{"formula": "K₂ThF₆", "sg": "P6̄2m", "case": "point defect O_F (10-fold site), 5.56% O", "xc": "B1WC", "computed E_gap (HOMO-LUMO) [eV]": 3.362, "net spin magnetisation per cell [μ_B]": 1, "largest local spin magnetic moment μ_spin [μ_B]": 0.734}
{"formula": "LaAgTiO₄", "sg": "P4/nmm", "xc": "HSE06", "cell parameter a [angstrom]": 3.715, "lattice constant c [angstrom]": 13.53, "density [g/cm³]": 6.379, "average nearest-neighbor distance [angstrom]": 2.069, "minimum first-shell distance around La [angstrom]": 2.381, "maximum first-shell bond length around lanthanum [angstrom]": 2.677, "experimental value": "a = 3.747, c = 13.275 Å (diffraction)"}
{"formula": "Mg3AgIn2", "sg": "P4/mmm", "xc": "r2SCAN", "silver 4d occupation number per atom": 9.9, "DOS-weighted average of E − EF over occupied Ag 4d states [eV]": -5.56, "indium 5s occupation number per atom": 1.5, "DOS-weighted average of E − EF over occupied In 5s states [eV]": -5.43, "indium 5p occupation number per atom": 2.8, "DOS-weighted average of E − EF over occupied In 5p states [eV]": -3.02}
{"formula": "AuScO₂", "sg": "R3̄m", "xc": "r2SCAN", "enthalpy of formation [eV atom⁻¹]": -2.4}